Computed values

According to HSE06+D3, Ga₂ZnSiSb₄ (P4̄2m, No. 111) has a computed minimum direct energy gap of 0.60 eV, a density ρ of 5.54 g/cc and a ΔE vs. competing phases of 50 meV/atom.

According to DFT (r2SCAN), Ti2Ni2Be15 (R-3m) has a total magnetic moment per atom of 0.00 μB/atom.

According to optB88-vdW, a freestanding sheet of Sn₂HfSe₆ (C2/m, No. 12) (2 monolayers) has a cleavage energy of 0.36 J/m2.

At the PET-OMat-S (machine-learned potential) level, a (112̄0) slab of PdRuSi₄ (R3̄m, No. 166) (8.1 Å thin film) shows a surface energy σ of 1.10 J/m2.

At the DFT (PBEsol) level, calcite CaCO3 (R-3c) (remark: without LO-TO splitting) shows a highest optical phonon frequency at Γ of 1431 cm^-1. As measured, CaCO3 (calcite, R-3c) has a highest zone-centre phonon of 1440 cm⁻¹ (powder, film, micro-Raman).

According to DFT (r2SCAN), InHf₃C (Pm3̄m, No. 221) has a total magnetic moment per atom of 0.00 μB/atom.

According to DFT (r2SCAN), the (010) surface of ZnAl2Rh2O7 (P-1) has a surface energy σ of 1.38 J/m2.

At the DFT (r2SCAN) level, AgZr₂B₂ (P6₃/mmc, No. 194) shows an enthalpy of formation of -0.59 eV atom⁻¹.

According to DFT (r2SCAN), Sn₂Ba₂NaAs₄ (C2/m, No. 12) has a total magnetic moment per atom of 0.00 μB/atom.

According to DFT (PBEsol), wurtzite BeS (under an applied pressure of 10 GPa) has a static relative permittivity of 6.9.

According to DFT (PBE), rhombohedral NbKO₃ (R3m, No. 160) (biaxial ε∥ = -0.75%, (0001) plane) (remark: doubtful) has a hole effective mass mh* harmonically averaged over directions of 1.520 m₀.

According to DFT (r2SCAN), ReGdN₃ (P6₃/mmc, No. 194) has a total magnetic moment per atom of 0.00 μB/atom.

According to DFT (r2SCAN), PbF₄ (I4/mmm, No. 139) (spin-unpolarized) has a mean atomic volume of 14.7 A^3/atom. Experimentally, PbF4 (I4/mmm) has a volume of 14.48 Å³/atom (diffraction).

At the DFT (r2SCAN) level, hexagonal MgB₂ (under an applied pressure of 5 GPa) shows a computed band gap Eg of 0.00 eV. Measurements on MgB2 (P6/mmm) at ambient pressure find a band gap of 0 eV (a metal, no gap).

At the r2SCAN+U level, Sr2Co2O5 (Pm) shows a largest local moment of 2.92 μB, a saturation magnetic polarisation Js of 0.00 T, a magnitude of the spin polarisation P at the Fermi energy of 75 % and an energy change from FM to the most stable non-FM ordering of -38 meV per magnetic atom. As measured, SrCoO2.5 (Ima2) has an ordered moment of 3.12 μB (for Co, give or take 0.13, the larger of two, on the octahedral site, at 10 K, by neutron diffraction, on a powder).

At the PET-OMat-S (machine-learned potential) level, purple plague (AuAl2) (Fm-3m) (+1.6% biaxial strain in the (110) plane) shows a mean atomic volume of 18.6 A^3/atom. In the lab, unstrained AuAl2 (Fm-3m) shows a volume of 18.00 Å³/atom (diffraction).

According to PBEsol, quasi-harmonic to first order, Ba2ZnWO6 (Fm-3m) has an average linear thermal expansion coefficient at room temperature (PBEsol) of 11.7 ppm/K, an average αL (PBEsol, 300–1000 K) of 12.9 ppm/K and a Grüneisen γ (PBEsol, 300 K) of 1.90.

According to r2SCAN+rVV10, from the optical spectrum, Na5BaHg2 (P4/mmm) has an intraband plasma energy ħω_p of 4.09 eV.

At the r2SCAN+rVV10 level, La3Ge3Cl2 (C2/m) shows a current spin polarization (I_maj − I_min)/(I_maj + I_min) of 0.0 %, a root-mean-square band velocity at EF of 3.48 10⁵ m/s, a minimum plasma energy ħω_p over all directions of 0.64 eV, a ρλ product of 51.8 10⁻¹⁶ Ω m², a ρλ along the best axis of 23.4 10⁻¹⁶ Ω m² and a (ρλ)_max (worst axis) of 330.3 10⁻¹⁶ Ω m².

According to DFT (r2SCAN), HfNbSi (P3m1) (on the lattice of HfMoSi) has an electronic density of states near the Fermi level (within about 0.2 eV) of 0.525 states/eV per atom and a mean Fermi speed of 5.146 10⁵ m/s.

At the r2SCAN+rVV10 level, VTlO₃ (R3̄, No. 148) shows a density ρ of 6.45 g/cc, a ΔE vs. competing phases of 43 meV/atom and a cohesive energy per atom of 5.25 eV atom⁻¹. In the lab, VTlO3 (Pbcm) shows a density of 6.09 g/cm³ (290 K).

At the DFT (r2SCAN) level, PtTcSc₂ (Fm3̄m, No. 225) shows a density ρ of 9.39 g/cc, a ΔE vs. competing phases of 50 meV/atom, a cohesive energy per atom of 5.79 eV atom⁻¹ and a density of states at the Fermi level of 0.55 per eV per atom.

According to r2SCAN, from the optical spectrum, LiZr3C2O2 (R-3m) (wavelength: 633, thickness: 10) has an intraband plasma energy ħω_p of 4.06 eV.

According to DFT (PBEsol), Ti₂RbN₃ (P3̄m1, No. 164) has a density ρ of 5.14 g/cc.

At the DFT (PBEsol) level, Co₂GeSi (Pmn2₁, No. 31) shows a computed band gap Eg of 0.00 eV.

At the DFT (PBEsol) level, AlBP₂ (P4̄m2, No. 115) (remark: without LO-TO splitting) shows a highest optical phonon frequency at Γ of 666 cm^-1.

According to DFT (PBEsol), chalcopyrite CuInS2 (I-42d) has a density ρ of 4.844 g/cc, an avg. NN distance rNN of 2.334 Å, a lattice parameter along the a axis of 5.484 Å, a cell parameter along the c axis of 11.05 Å and a ⟨dNN⟩ (In site, 4-fold coordination) of 2.487 Å. In the lab, it shows a density of 4.75 g/cm³ (chalcopyrite) and a = 5.528, c = 11.08 Å (chalcopyrite, 298 K).

According to DFT (r2SCAN), CoLaSi (P4/nmm, No. 129) has a total magnetic moment per atom of 0.00 μB/atom.

At the DFT (r2SCAN) level, PbPd₂Lu₂ (P4/mbm, No. 127) shows a density ρ of 12.02 g/cc, a cohesive energy per atom of 4.80 eV atom⁻¹ and a density of states at the Fermi level of 0.517 per eV per atom.

According to r2SCAN, of the electrons alone, at long wavelengths, CuLuTe₂ (P2/m, No. 10) has a birefringence of 0.101 and a real part of the refractive index of 3.302.

According to DFT-LDA, Al₂GaP₂As (P3m1, No. 156) (biaxial ε∥ = +3%, (0001) plane) has a mean atomic volume of 21.6 A^3/atom.

At the self-consistent phonons (a learned potential corrected by r2SCAN, on DFT's structure as the potential relaxed it when warm) level, Mg₃Sb₂ (P3̄m1, No. 164) (temperature: 600) shows a lowest static phonon frequency in the supercell at 600 K (SCPH, r2SCAN-corrected potential) of 18 cm^-1, a lowest cell-doubling ω_static (SCPH, 600 K, r2SCAN-corrected MLP) of 27 cm^-1, a static frequency of the lowest Γ-point optical phonon at 600 K from SCPH with an r2SCAN-corrected potential of 70 cm^-1, a σ^A (600 K, SCPH, r²SCAN-corrected ML potential) of 0.41, an equilibrium volume at 600 K (SCPH, r2SCAN-corrected MLIP) of 27.07 A^3/atom and a SCPH phonon free energy at 600 K using a machine-learned potential corrected to r2SCAN of -174.7 meV/atom.